Calculations on F5 Li1 Ni2 (I4$_{1}$/amd, no. 141) with r2SCAN+U yield a magnetic moment per atom of 0.0 μB/atom.
With PBEsol, we obtain for K1 P1 Pt1 (P2$_{1}$3, no. 198) an electron-phonon resistivity at 300 K of 37 μΩ cm.
With PBE+D3(BJ), we obtain for Cd1 Te1 (+1.5% biaxial strain in the (001) plane, other dimensions held) a conduction-band effective mass of 0.06 m0. In experiments on unstrained Cd1 Te1 (F-43m), the electron mass is 0.11 m_e (298 K).
With r2SCAN+rVV10, we obtain for SrSn2Cl6 (P212121) a volume per atom of 26 Å³ per atom.
With r2SCAN, we obtain for Mg1 Sn1 Ti1 (P4/nmm, no. 129) (no spin) a density of 4.89 g/cm³, an E$_{coh}$ of 3.47 eV per atom and a N(E$_{F}$) of 0.81 per eV per atom.
Calculations on epsilon-ZrH$_{2}$ (I4/mmm, no. 139) with LDA yield a DOS within ~0.2 eV of E$_{F}$ of 0.192 states/eV per atom, a mean magnitude of the group velocity on the Fermi surface of 4.530 10⁵ m/s, a G$_{VRH}$ of 35.68 GPa, a polycrystalline Young's modulus (Hill) of 99.03 GPa, an elastic stiffness c11 of 252.6 GPa and an elastic stiffness c12 of 102.9 GPa.
With r2SCAN, we obtain for In2 Ti1 (I4/mmm, no. 139) a mean magnitude of the group velocity on the Fermi surface of 3.980 10⁵ m/s, a direction-averaged Drude plasma frequency of 3.308 eV, a basal-plane Drude plasma energy ħω_p of 3.515 eV, a Drude plasma frequency for light polarized along c of 2.849 eV, a bulk resistivity × MFP, directional mean of 23.43 10⁻¹⁶ Ω m² and a ρ$_{0λ}$ within the basal plane of 22.45 10⁻¹⁶ Ω m².
With HSE06, we obtain for As1 B1 O6 Ti1 (P-1, no. 2) a calculated smallest direct gap of 5.24 eV, a density of 3.87 g/cm³ and an energy above the lowest-energy combination of other phases of 42 meV per atom.
With Boltzmann equation in PET-MAD, on a structure that the potential relaxed and DFT didn't, we obtain for ZnGa2TiN4 (P-42m) (temperature: 300) an average lattice thermal conductivity at 300 K from the Boltzmann transport equation with a machine-learned potential of 68.80 W/(m·K), a largest principal value of the lattice thermal conductivity tensor at 300 K (machine learning interatomic potential, phonon BTE) of 71.09 W/(m·K), a smallest principal value of the MLIP-based BTE lattice thermal conductivity tensor at 300 K of 67.65 W/(m·K), a max/min LTC anisotropy at 300 K (MLIP-BTE) of 1.05, a directionally averaged lattice thermal conductivity κ$_{L}$ of the isotopically pure crystal at 300 K from the phonon BTE with an ML potential of 74.71 W/(m·K) and a phonon ⟨Γ/ω⟩ at 300 K (MLIP, BTE) of 0.5 %.
With PBE, we obtain for F6 Gd1 Sc1 (Imma, no. 74) a volume per atom of 24 Å³ per atom.
With PBE0@PBE, we obtain for Ba1 O6 Sr1 Zr2 (P4/mmm, no. 123) a calculated E$_{g}$ of 5.8 eV.
Calculations on K2MnVCl6 (R-3) with r2SCAN+U yield a density of 2.67 g/cm³ and an energy above the lowest-energy combination of other phases of 21 meV per atom.
Calculations on Al2 Ge1 Mg1 O6 (R3, no. 146) with r2SCAN yield a volume per atom of 9 Å³ per atom.
With PBE, we obtain for C1 Ge1 Si1 Sn1 (R3m, no. 160) (+2.4% biaxial strain in the (10-10) plane) a volume per atom of 20 Å³ per atom.
Calculations on BaPd (Cmcm) with PBEsol yield a λ⟨ω²⟩ of 7 meV² and a logarithmically averaged phonon energy ħω_log of 7.5 meV.
Calculations on AgAl3 (Cmmm) with r2SCAN yield a volume per atom of 16 Å³ per atom.
With r2SCAN, we obtain for Au4 Cs3 Na1 (P4/mmm, no. 123) a ΔH$_{f}$ of -0.3 eV per atom.
With PBEsol, we obtain for 3R-CaSi2 (R-3m) (at 2 GPa) a change in cell volume of -2.841 %.
Calculations on LiSrFe4Si4 (P4/mmm) with r2SCAN yield a highest magnetic moment on any atom of 1.96 μ_B, a μ$_{0M}$ of 0.52 T, an absolute DOS spin polarization at E$_{F}$ of 46 % and an energy change from FM to the most stable non-FM ordering of 5.8 meV per magnetic atom.
With scattering in proportion to the density of states in r2SCAN with spin-orbit coupling, we obtain for HoCuPF (P4/nmm) (temperature: 300, doping: 20) an n-type Seebeck coefficient S (n = 10²⁰ cm⁻³, T = 300 K, scattering rate ∝ DOS) of -28 uV/K and a Seebeck coefficient α at 300 K for 10²⁰ cm⁻³ hole doping with relaxation time τ ∝ 1/DOS of 39 uV/K.
Calculations on GaBAs2 (R3m) (-1.5% biaxial strain in the (0001) plane) with PBEsol yield an elastic stiffness c44 of 55.32 GPa, a strain energy per atom of 5.987 meV per atom, a mean in-plane normal stress in the tension-positive convention of -3.314 GPa, a Poisson's ratio ν$_{H}$ in the Hill approximation of 0.243, a longitudinal acoustic velocity (polycrystalline average) of 5.828 km/s and an aggregate shear-wave velocity V$_{S}$ of 3.395 km/s.
With HSE06, we obtain for Ge2As2Te5 (P-3m1) a calculated E$_{g}$ of 0.5 eV.
With r2SCAN+U fit to orders, Monte Carlo, we obtain for infinite-layer SrFeO$_{2}$ a T_N (fit to magnetic configurations) of 347 K. In the lab, it shows a Néel temperature of 473 K (by neutron diffraction and Mössbauer spectroscopy, on a powder).
Calculations on K1 Ni1 O5 Tb2 (Pnma, no. 62) with r2SCAN+U (remark: 4f moments left out; the magnetic order is undecided) yield a magnetic moment per atom of 0.1 μB/atom.
Calculations on LiNiCrO3 (C2/m) (double counting: following, kelvin: 600) with PBEsol+DMFT at 600 K, paramagnetic yield an E$_{g}$ (DMFT, paramagnetic) of 2.8 eV, a max. long-lived local moment m$_{z}$ (DMFT, PM phase) of 2.9 μ_B and a largest equal-time local moment ⟨m_z²⟩^(1/2) from dynamical mean-field theory (DMFT) of 3.05 μ_B.
With PBEsol, we obtain for chalcopyrite CuGaTe$_{2}$ (I-42d, no. 122) a conduction-band effective mass of 0.04 m0.
Calculations on Bi1 O4 P1 (P2$_{1}$/m, no. 11) with r2SCAN (remark: without LO-TO splitting) yield a top zone-centre optical mode of 1065 cm^-1. In experiments on Bi1 O4 P1 (P21/c), the highest zone-centre phonon is 1076 cm⁻¹ (FTIR of powder).
Calculations on Cd1 Ti1 (P4/nmm, no. 129) with vdW-DF-C09 (remark: doubtful) yield a mean magnitude of the group velocity on the Fermi surface of 3.730 10⁵ m/s.
Calculations on Pb1 S3 Sn1 (P2$_{1}$/m, no. 11) with r2SCAN yield a magnetic moment per atom of 0.0 μB/atom.
Calculations on Al1 Ba1 Cu4 Ge3 (Cmcm, no. 63) with r2SCAN yield a volume per atom of 17 Å³ per atom.
Calculations on Ba2 O6 Ti1 Zr1 (P4/mmm, no. 123) with MACE-MPA-0 (machine-learned potential) yield a volume per atom of 14 Å³ per atom.
Calculations on Ca1 Hf1 S3 (Pnma, no. 62) with r2SCAN+D3 yield a ΔH$_{f}$ of -2.1 eV per atom.